r2SCAN+D3(BJ) predicts that C14H8ClNO2 in #19 has an a-axis length of 6.758 Å, a unit-cell edge length c of 21.59 Å, a calculated density of 1.587 g/cc, a mean NN distance of 1.185 Å, a minimum first-shell distance around Cl of 1.730 Å and a distance from chlorine to the furthest atom in its first coordination sphere of 1.730 Å. When C14H8ClNO2 (P212121) is measured, a = 6.819, b = 7.706, c = 21.749 Å (294 K, diffraction, on the paper's own axes). r2SCAN predicts that Au2Ba2Zn in #12 has an a-axis length of 12.15 Å, a b-axis length of 4.571 Å, a unit-cell edge length c of 12.24 Å, a calculated density of 8.003 g/cc, a mean NN distance of 2.956 Å and a conventional unit cell angle β of 116.4 degrees. r2SCAN gives linzhiite (FeSi2) an a-axis length of 2.680 Å, a unit-cell edge length c of 5.106 Å, a calculated density of 5.070 g/cc, a mean NN distance of 2.339 Å and a Fe–neighbour distance averaged over the 8 closest atoms of 2.348 Å. When it is measured, a = 2.69, c = 5.134 Å (tetragonal) and the density is 4.75 g/cm³ (tetragonal). r2SCAN gives zincblende MgSe in #216 (at 1.5 GPa) an a-axis length of 5.883 Å, a calculated density of 3.369 g/cc, a mean NN distance of 2.548 Å, a minimum first-shell distance around Mg of 2.548 Å, a distance from magnesium to the furthest atom in its first coordination sphere of 2.548 Å and a volume strain εV of -2.771 %. When MgSe (cubic) at ambient pressure is measured, the density is 4.2 g/cm³. HSE06 gives AsBa4Hg2P3 in #1 (31% unlike-species pairs, Cm ordering) an a-axis length of 17.78 Å, a b-axis length of 4.491 Å, a unit-cell edge length c of 7.875 Å, a calculated density of 5.908 g/cc and a mean NN distance of 2.881 Å. PBEsol gives RbNaS in P4/nmm (-1% uniaxial strain along [001]) an a-axis length of 4.667 Å, a unit-cell edge length c of 7.466 Å, a calculated density of 2.870 g/cc, a mean NN distance of 2.966 Å, a minimum first-shell distance around Rb of 3.292 Å and a distance from rubidium to the furthest atom in its first coordination sphere of 3.508 Å. Experimentally, unstrained RbNaS (anti-PbFCl, P4/nmm) has a = 4.711, c = 7.56 Å. HSE06+D3 gives Cl4GaHg in #2 (-1.2% [100] uniaxial strain) an a-axis length of 6.467 Å, a b-axis length of 6.727 Å, a unit-cell edge length c of 9.455 Å, a calculated density of 3.906 g/cc, a mean NN distance of 2.238 Å and a minimum first-shell distance around Hg of 2.506 Å. HSE06 gives InLuSe2 in #160 an a-axis length of 4.052 Å, a unit-cell edge length c of 23.57 Å, a calculated density of 6.656 g/cc, a mean NN distance of 2.936 Å, a minimum first-shell distance around In of 3.271 Å and a distance from indium to the furthest atom in its first coordination sphere of 3.353 Å. r2SCAN predicts that In2YZn in #12 has an a-axis length of 6.302 Å, a b-axis length of 6.325 Å, a unit-cell edge length c of 4.490 Å, a calculated density of 7.123 g/cc, a mean NN distance of 3.151 Å and a Zn–neighbour distance averaged over the 12 closest atoms of 3.163 Å. r2SCAN gives GaInO4Zn in #160 (ε_biax = +3% in the (11-20) plane) an a-axis length of 3.372 Å, a unit-cell edge length c of 26.58 Å, a calculated density of 6.159 g/cc, a mean NN distance of 2.009 Å, a minimum first-shell distance around In of 2.196 Å and a distance from indium to the furthest atom in its first coordination sphere of 2.250 Å. Experimentally, GaInO4Zn (amorphous) has a density of 5.9 g/cm³ (film, X-ray reflectivity). r2SCAN predicts that lead on the copper site (Pb_Cu) in CuKTe in #194 (1 out of 8) has an a-axis length of 4.534 Å, a unit-cell edge length c of 10.25 Å, a mean dopant-site bond length (CN = 3) of 2.992 Å and a change in average atomic volume of 6.115 %. r2SCAN gives Ag3CaSr2 in #164 an a-axis length of 5.423 Å, a unit-cell edge length c of 13.26 Å, a calculated density of 5.303 g/cc, a mean NN distance of 3.263 Å and a separation of the closest pair of atoms of 3.242 Å. r2SCAN gives copper on the zinc site (Cu_Zn) (site 1 of 2) in ordered Cd0.4Zn0.6O in #44 (1 out of 9) an a-axis length of 3.374 Å, a b-axis length of 16.95 Å, a unit-cell edge length c of 4.667 Å, a mean dopant-site bond length (CN = 4) of 1.978 Å and a change in average atomic volume of -0.372 %. HSE06 predicts that AlAs2In2P in #156 (at 1.5 GPa) has an a-axis length of 4.132 Å, a unit-cell edge length c of 20.32 Å, a calculated density of 4.836 g/cc, a mean NN distance of 2.498 Å, a minimum first-shell distance around Al of 2.430 Å and a distance from aluminum to the furthest atom in its first coordination sphere of 2.496 Å. PBE0 predicts that fcc H2Y has an a-axis length of 5.190 Å. When it is measured, a = 5.2 Å (fcc (beta phase, fluorite type), 300 K, quoted from earlier experiments). r2SCAN gives CoCuRu2W4 in #38 (+2% [001] uniaxial strain) an a-axis length of 2.732 Å, a b-axis length of 5.363 Å, a unit-cell edge length c of 15.54 Å, a calculated density of 15.46 g/cc, a mean NN distance of 2.668 Å and a minimum first-shell distance around Ru of 2.681 Å. revTPSS gives cubic P2Si an a-axis length of 5.688 Å. When it is measured, a = 5.705 Å (pyrite). HSE06 gives Be2SnTe5Zn2 in #44 an a-axis length of 4.181 Å, a b-axis length of 23.51 Å, a unit-cell edge length c of 5.744 Å, a calculated density of 5.325 g/cc and a mean NN distance of 2.562 Å. MS2 gives matlockite-type BrFPb an a-axis length of 4.154 Å and a unit-cell edge length c of 7.698 Å. As measured, it has a = 4.18, c = 7.59 Å (PbFCl type). PBEsol gives HfCrAl4 in Pmma an a-axis length of 7.599 Å, a b-axis length of 3.916 Å and a unit-cell edge length c of 6.555 Å. r2SCAN predicts that PRuTa in #62 has an a-axis length of 6.299 Å, a b-axis length of 3.710 Å and a unit-cell edge length c of 7.165 Å. r2SCAN predicts that Cs2SrSn2Se2S2 in C2/m has an a-axis length of 18.62 Å, a b-axis length of 4.153 Å, a unit-cell edge length c of 8.737 Å, a calculated density of 4.386 g/cc, a mean NN distance of 2.880 Å and a conventional unit cell angle β of 114.4 degrees. optB88-vdW gives marcasite FeTe2 in #58 an a-axis length of 5.290 Å, a b-axis length of 6.286 Å and a unit-cell edge length c of 3.897 Å. Experimentally, it has a = 5.29, b = 6.27, c = 3.86 Å (on the paper's own axes). PBE+D3 predicts that PdPb2 in I4/mcm has an a-axis length of 6.918 Å and a unit-cell edge length c of 5.823 Å. Measurements on it find a = 6.849, c = 5.833 Å (CuAl2 type, X-ray diffraction). PBEsol predicts that CoRu2Sc3 in #65 has an a-axis length of 4.437 Å, a b-axis length of 13.28 Å, a unit-cell edge length c of 3.146 Å, a calculated density of 7.093 g/cc, a mean NN distance of 2.700 Å and a Co–neighbour distance averaged over the 8 closest atoms of 2.710 Å. PBE+D3 predicts that B2 RuSc in #221 has an a-axis length of 3.170 Å. Experimentally, RuSc (Pm-3m) has a = 3.203 Å (experimental lattice constant quoted from earlier work). r2SCAN predicts that MoTa in #65 has an a-axis length of 3.222 Å, a b-axis length of 4.670 Å, a unit-cell edge length c of 4.450 Å, a calculated density of 13.73 g/cc and a mean NN distance of 2.747 Å. r2SCAN predicts that NbSn in #139 (-0.8% [001] uniaxial strain) has an a-axis length of 3.468 Å, a unit-cell edge length c of 14.95 Å, a calculated density of 7.819 g/cc, a mean NN distance of 2.873 Å, a minimum first-shell distance around Sn of 2.894 Å and a distance from tin to the furthest atom in its first coordination sphere of 3.016 Å. r2SCAN predicts that Co2SiGe in Cm has an a-axis length of 11.18 Å, a b-axis length of 3.680 Å, a unit-cell edge length c of 4.830 Å, a calculated density of 7.436 g/cc, a mean NN distance of 2.337 Å and a conventional unit cell angle β of 100.8 degrees. r2SCAN gives PbS2Sn in #166 (ε_biax = +1.5% in the (0001) plane) an a-axis length of 4.232 Å, a unit-cell edge length c of 20.10 Å, a calculated density of 6.234 g/cc, a mean NN distance of 2.947 Å, a minimum first-shell distance around Sn of 2.931 Å and a distance from tin to the furthest atom in its first coordination sphere of 2.931 Å. Measurements on unstrained PbS2Sn (teallite, GeS type, Pnma) find a density of 6.501 g/cm³ (298 K, X-ray diffraction). r2SCAN predicts that InMgNiPt in #216 has an a-axis length of 6.301 Å, a calculated density of 10.43 g/cc, a mean NN distance of 2.729 Å, a minimum first-shell distance around Mg of 2.729 Å and a distance from magnesium to the furthest atom in its first coordination sphere of 2.729 Å. r2SCAN gives aluminum on the gallium site (Al_Ga) (next to 6 Ga, 3 Nb and 3 V) in C2Ga2Nb3V in #156 (1 out of 8) an a-axis length of 3.086 Å, a unit-cell edge length c of 13.41 Å, a mean dopant-site bond length (CN = 12) of 2.934 Å and a change in average atomic volume of 0.121 %.